Simulation summary

Compound, Symmetry, Case, Method, Remark, Result, observed
NiPdPt3Fe5, "P4mm, tetragonal", -, PBEsol, -, a 2.656 Å; lattice constant c 18.26 Å; theoretical density 13.27 g/cm3; nearest-neighbor distance averaged over all atoms 2.603 Å; minimum atomic pair distance r_min 2.489 Å, -
BaCa2CdS4, Cmcm, -, r2SCAN+rVV10, -, ΔEf -2.0 eV per atom, -
V3Cr2Fe, P4/mmm, -, r2SCAN, -, "ε″ (interband, 3 eV) 29; ε″ (interband, 5 eV) 9.7", -
La3Al4Sn2, P-62m, -, r2SCAN, -, L* 82; colour parameter a* 0.00; b* 0.00; CIELAB chroma C* 1, -
SiC, "Imm2, orthorhombic", -, HSE06, -, V/N 11 Å^3/atom, SiC (R3m): volume = 10.33 Å³/atom (diffraction)
OsTl4O5, "I4, tetragonal", -, HSE06, -, calculated band-gap energy 1.3 eV, -
ScW2Mo3, P4/mmm, -, r2SCAN, -, free-carrier plasma energy without interband screening 5.30 eV; minimum unscreened ħω_p over polarizations 3.71 eV; lowest plasmon energy ħω_pl 10.89 eV; −ε1/ε2 at 633 nm 0.10; αs (opaque sample) 35 %; visible transmittance T_vis at a film thickness of 10 nm 15 %, -
Ti2HfCaO7, "P-1, triclinic", "antisite Hf on the Ca sublattice (Hf_{Ca}), site 2i at 0.25 0.5 0.5", HSE06, further charges may be stable, (2+/+) defect level above the top of the valence band 3.79 eV; (2+/+) defect level below the bottom of the conduction band 0.85 eV, -
orthorhombic SiAs2, Pbam, "interstitial H, in the growth that favours it most", r2SCAN+rVV10 with HSE06 band edges, -, E_form at the VBM (q = +1) 0.93 eV; E_form at the VBM (q = 0) 2.29 eV; E_form at the VBM (q = -1) 2.44 eV, -
Mn2Ca3Li4N6, "C2/m, monoclinic", -, r2SCAN shifted to the HSE06 gap, -, n∞ 2.97; ε∞ 8.80; optical constant n at 589 nm 2.69; long-wavelength Δn 0.945; 589 nm birefringence 0.915; absorption threshold for vertical transitions at α = 1 μm⁻¹ 1.31 eV, -
AlNaH3, "Imm2, orthorhombic", -, r2SCAN+SOC, -, spin splitting of the valence band 0.00 meV; CB spin splitting 0.00 meV, -
Zn2GeSe4, "I-4, tetragonal", -, r2SCAN, -, elastic tensor component C11 68.8 GPa; elastic tensor component C12 39.5 GPa; elastic tensor component C13 30.5 GPa; elastic tensor component C33 64.8 GPa; elastic tensor component C44 33.1 GPa; elastic tensor component C66 43.7 GPa, -
In3Cu2Y2, "C2/m, monoclinic", -, r2SCAN, "metallic, and in good metals electrons carry most of the heat", B/G ratio 1.88; longitudinal acoustic velocity 4.34 km s⁻¹; vt 2.42 km s⁻¹; average elastic wave velocity vm 2.69 km s⁻¹; θ_Debye 289 K; κ_min 0.66 W/mK, -
ZrLi2Br6, "P-31m, trigonal", -, RS-DDH, -, calculated Eg^dir 4.615 eV, -
Zn3RuLa4, "Pmm2, orthorhombic", -, PBEsol, -, ΔEf -0.2 eV per atom, -
Zn5Au4Hf, "P4/mmm, tetragonal", -, r2SCAN, -, ρλ product along the least favorable axis 13.6 ×10⁻¹⁶ Ω m², -
K3Rb4O2I3, "Immm, orthorhombic", -, r2SCAN+rVV10, -, "mh* (∥ b) 0.53 m_e; a-axis hole mass mh,a 9.6 m_e", -
Al8Zr23, "P4/mmm, tetragonal", no spin, r2SCAN, -, theoretical density 5.81 g/cm3; cohesive energy per atom 5.40 eV per atom; density of states at the Fermi level 0.839 per eV per atom, -
TiRu/BeTe(110) Schottky contact, -, -, r2SCAN with HSE06 band edges, this method failed its lab check, n-SBH 1.70 eV; p-SBH 0.71 eV, -
Ga4Er2Ba6O15, "P2/c, monoclinic", -, r2SCAN, -, mn* at 4° to the bc-plane normal 0.39 m_e; effective electron mass in the b direction 0.53 m_e; effective electron mass at 4° to the c direction 0.60 m_e, -
CuZn2InSe4, I-42m, "In on Zn's site, in the growth that favours it most", r2SCAN with HSE06 band edges, -, midgap formation energy 0.02 eV, -
Ti4GeN2S, "P-6m2, hexagonal", -, r2SCAN, -, "ε″ (interband, 3 eV) 11; ε″ (interband, 5 eV) 9.1", -
LaYGa2O6, Pmc21, at 600 K, r2SCAN, -, frequency at which the normalised accumulated lattice thermal conductivity for 100 nm crystallites reaches 50% 72 1/cm; frequency at which the normalised accumulated lattice thermal conductivity for 100 nm crystallites reaches 90% 298 1/cm, -
Pd7Sb, "Fm-3m, cubic", -, PET-OMat-S (machine-learned potential), -, bulk modulus B0 149 GPa, -
Ag(111) on wurtzite-structured AlN(10−10), -, -, r2SCAN+rVV10, this method failed its lab check, interfacial cleavage energy 1.51 J m-2; work of adhesion (limited to the metal's work of cohesion) 1.51 J m-2; equilibrium wetting angle θeq 77 degrees, -
Ba6RhAu2S, R3, -, r2SCAN, -, bulk modulus B0 25 GPa, -
Na3VSi4O11·H2O, P-1, -, HSE06, -, calculated band-gap energy 3.4 eV, -
Ba3PdIn2, Pnma, -, r2SCAN, -, modulus of rigidity 6.2 GPa; Young's modulus E 17 GPa, -
orthorhombic ZrCaO3, -, +1.6% uniaxial strain along [010], CAM-B3LYP, -, calculated Eg^dir 8.893 eV; 50th-percentile optical transition energy 13.59 eV, -
Y2C3N6, "R-3c, rhombohedral", "interstitial Cu (Cu_{i}), in the growth that favours it most", r2SCAN with HSE06 band edges, further charges may be stable, E_form at the VBM (q = +2) -1.29 eV; E_form at the VBM (q = +1) -0.99 eV; E_form at the VBM (q = 0) 3.09 eV; E_form at the VBM (q = -1) 6.52 eV, -
InPt2NiSb2, "P63/mmc, hexagonal", -, r2SCAN, -, theoretical density 11.57 g/cm3; energy relative to competing phases 5 meV atom⁻¹; cohesive energy per atom 4.39 eV per atom; density of states at the Fermi level 0.41 per eV per atom, -
Ga4Pt4Ca3, "I-43m, cubic", -, r2SCAN, -, electronic density of states N(EF) with SO coupling 0.28 per eV per atom, -